Computed values

[r2SCAN+rVV10] C6H6IN (P32, No. 145): distance to the next valence band = 0.01 eV
[DFT (PBEsol)] In4GaBP6 (C222): hole mass (harmonic mean over directions) = 0.164 m_e, shear modulus (Hill average) = 39.39 GPa, Young's modulus (Hill average) = 101.3 GPa, Poisson's ratio (Hill average) = 0.285, Vickers hardness (empirical estimate) = 5.949 GPa
[DFT (r2SCAN)] yttrium copper arsenide YCuAs2 (P4/nmm, No. 129): theoretical band gap = 0.0 eV
[DFT (r2SCAN)] cubic O3Pu2: energy of formation = -3.4 eV per atom [lab value: O3Pu2 (P-3m1): formation enthalpy -1656 kJ/mol (298 K, assessed from high-temperature oxygen equilibrium measurements)]
[r2SCAN+rVV10] GeHfO6Sn2 (R3, No. 146): volume = 16 Å³ per atom
[DFT (r2SCAN)] Ca5Pd2 (C2/c): mean Bader charge (Ca) = 1.16 e, mean Bader charge (Pd) = -2.90 e
[DFT (r2SCAN)] Ti4Ni3Pt2 (C2/m): mean Bader charge (Ti) = 1.34 e, mean Bader charge (Ni) = -0.66 e, mean Bader charge (Pt) = -1.70 e
[DFT (r2SCAN)] wurtzite AlN, Ca–Ge defect pair (Ca_Al–Ge_Al): metastable transition level above valence band (0/-1) = 4.85 eV, metastable transition level above valence band (-1/-2) = 4.19 eV
[DFT (r2SCAN)] Nd2Ni2Cd intermetallic (P4/mbm, No. 127): colour CIELAB (L*) = 82, colour CIELAB (a*) = -1, colour CIELAB (b*) = 2, colour CIELAB (C*) = 2
[HSE06 + SOC] Hg0.125Zn0.5625Cd0.3125Se0.4375Te0.5625/Zn0.75Mg0.25S0.125Te0.875 interface grown on ZnTe(001): electron barrier from the first layer into the second = 0.797 eV, hole barrier from the first layer into the second = 0.0183 eV, theoretical first layer's gap = 1.25 eV, theoretical second layer's gap = 2.06 eV
[PBEsol on HSE06 bands + SOC] orthorhombic InS (Pnnm): electron mobility at 300 K (mean over directions) = 189.6 cm²/(V s), hole mobility at 300 K (mean over directions) = 138.3 cm²/(V s) [lab value: electron mobility 50 cm²/(V s) (orthorhombic)]
[PET-OMAD-S+D3(BJ) (machine-learned potential)] Cs4Rb2SbBi (P-6m2), K substituting for Cs (next to 1 Bi, 4 Cs, 3 Rb and 3 Sb), 1 in 16: substitution energy = 0.2 eV
[rSCAN] Br2K2Na2O (I4/mmm, No. 139) (remark: doubtful: it includes the strain energy of another functional's geometry): energy of mixing from K4OBr2 and Na4OBr2 in the I4/mmm structure = 77.87 meV/atom
[DFT (r2SCAN)] ordered Mg7Ga0.5Al0.5 (Amm2, No. 38): unscreened plasma energy of free electrons = 6.05 eV, least unscreened plasma energy over polarisations = 5.99 eV, lowest plasmon = 11.48 eV, plasmonic quality −ε1/ε2 at 633 nm = 2.7, sunlight absorbed by an opaque piece = 11 %, daylight through a 10 nm film = 20 %
[DFT (r2SCAN)] YTaPt2Sn2 (Pmn21): field gradient Vzz (Y) = 2.39 ×10²¹ V/m², field gradient's asymmetry (Y) = 0.88, field gradient Vzz (Ta) = 4.54 ×10²¹ V/m², field gradient's asymmetry (Ta) = 0.94, quadrupole coupling size (Ta) = 348 MHz, highest NQR line (Ta) = 67.5 MHz
[r2SCAN+rVV10] CoAl(110)/ZnO(10−10) interface: spacing = 1.78 Å
[DFT (r2SCAN)] sodium bismuth oxide NaBiO2 (C2/c, No. 15): electronic permittivity = 4.76, ionic permittivity = 13.0, refractive index = 2.18, birefringence = 0.242, reflectance below the gap = 0.138, electronic polarisability = 8.24 Å³ per formula unit
[DFT (PBEsol)] MgAl2O4 (Cmcm), +2.25% uniaxial strain along [100]: lowest optical phonon at the zone centre (negative if imaginary) = 102.2 cm⁻¹, mean electronic relative permittivity = 3.358, long-wavelength refractive index (mean over directions) = 1.833 [lab value: unstrained MgAl2O4 (Fd-3m): electronic permittivity 2.95 (square of refractive index, labelled sodium D line); unstrained MgAl2O4 (spinel, Fd-3m): refractive index 1.72 (visible light)]
[MS2] titanium magnesium sulfide Ti6MgS2 (P-62m, No. 189): theoretical band gap = 0.0 eV
[r2SCAN+rVV10] C15H15ClN2O3 (P-1): electron density of states mass = 4.8 m_e, effective density of conduction states at 300 K = 2.6e+20 per cm³, distance to the next conduction band = 0.08 eV, hole mass = 5.3 m_e, hole density of states mass = 5.4 m_e, effective density of valence states at 300 K = 3.2e+20 per cm³
[DFT (r2SCAN)] protactinium neptunium sulfide PaNp5S6 (C2/m, No. 12): volume = 22 Å³ per atom
[DFT (r2SCAN)] SrSeO4 (Cmce): shear modulus = 21.6 GPa, Young's modulus = 57.8 GPa, Poisson ratio = 0.34, density = 4.09 g/cm³, hydrostatic bulk modulus = 58.2 GPa, universal anisotropy index = 7.6 [lab value: SrSeO4 (P21/c): density 4.25 g/cm³]
[DFT (r2SCAN)] Al2O8Si2Sr (P-3c1, No. 165): energy above hull = 8 meV/atom, cohesive energy = 6.42 eV/atom, density = 3.04 g/cm³ [lab value: Al2O8Si2Sr (phase not stated): density 3.12 g/cm³]
[DFT (r2SCAN)] Ca4N12P6S (I-43m, No. 217): elastic constant (C11) = 214 GPa, elastic constant (C12) = 116 GPa, elastic constant (C44) = 65.3 GPa
[hybrid DFT (HSE06)] B4BiCr3O12(10-11) surface (R32, No. 155), O-terminated, with O and B beneath, from the bulk band edges: surface electron affinity = 2.9 eV
[r2SCAN with HSE06 band edges] barium calcium palladium oxide Ba2CaPd3O6 (Fmmm, No. 69), vacant Pd site, Wyckoff position 16n (0.16, 0, 0.15), chemical-potential limit that minimizes the defect formation energy (remark: further charges may be stable): formation energy with Fermi level at valence band top (charge -1) = 2.57 eV, formation energy with Fermi level at valence band top (charge -2) = 3.31 eV
[DFT (r2SCAN)] Nb12VAl3 intermetallic (Pmmm, No. 47): plasma frequency = 2.91 eV, rms Fermi velocity = 2.34 ×10⁵ m/s, resistivity times mean free path = 14.9 ×10⁻¹⁶ Ω m², lowest plasma frequency = 2.83 eV, highest plasma frequency = 2.99 eV, resistivity times mean free path along best axis = 13.6 ×10⁻¹⁶ Ω m²
[r2SCAN+U] Ca6VO8 (I4/mmm): hole mass (in the ab plane) = 5.4 m_e, hole mass (along c) = 2.8 m_e
[r2SCANh] AsGe15IrO48Sn7 (P1, No. 1): volume = 13 Å³ per atom
[r2SCAN+U] MgNiO4Si (Pnma, No. 62): rms displacement at 298 K (Si, a) = 0.062 Å, rms displacement at 298 K (Si, b) = 0.062 Å, rms displacement at 298 K (Si, c) = 0.053 Å, rms displacement at 298 K (O, a) = 0.074 Å, rms displacement at 298 K (O, b) = 0.072 Å, rms displacement at 298 K (O, c) = 0.067 Å
[DFT (r2SCAN)] CsP3O8 (P-3): volume = 14 Å³ per atom
[r2SCAN+U] Ca2CuWO6 (P21/c): mean spins with what they induce (Cu) = 1 μB